First-principles data

## MgAg2SiS4 (#121)
HSE06 results
theoretical energy band gap: 2.6 eV

## CsCrTe2 (R3m), at 1 GPa
HSE06 results
theoretical energy band gap: 1.1 eV

## MnCo3B2 (#42)
r²SCAN+rVV10 results
theoretical energy band gap: 0.0 eV

## tetragonal lead titanate, +0.75% [110] uniaxial strain
r2SCAN results
theoretical energy band gap: 2.1 eV

## Bi3(TeO6)(BO3) (#173), single point on the r2SCAN geometry
G0W0@r²SCAN results
theoretical energy band gap: 4.5 eV

## LiAcCrH6 (P-6m2)
HSE06 results
theoretical energy band gap: 0.0 eV

## K3CeSc3Se8 (#166)
HSE06 results
theoretical energy band gap: 1.9 eV

## Mg2In (#65)
r2SCAN results
theoretical energy band gap: 0.0 eV
observed: Mg2In (P-62m): band gap = 0 eV (a metal, no gap)

## Bi3SbTe6 (#166)
HSE06 results
theoretical energy band gap: 0.7 eV

## CsSc(SeO3)2 (#62)
B3LYP results
remark: it relaxed far from the starting structure
theoretical energy band gap: 6.2 eV
observed: optical gap = 5.2 eV (298 K, UV-vis diffuse reflectance)

## KCdAuSe2 (#67)
HSE06 results
theoretical energy band gap: 2.5 eV

## Ir2PdGa3 (#123), [100]–[001] shear strain: +1.5%
SCAN results
theoretical energy band gap: 0.0 eV